{"formula": "rock-salt ZnO", "sg": "Fm-3m, no. 225", "case": "[111] axis strained uniaxially by -1%", "expt.": "unstrained ZnO (P63mc): volume = 11.90 Å³/atom (293 K, diffraction)", "xc": "r²SCAN+D4", "cell volume per atom [A^3/atom]": 10}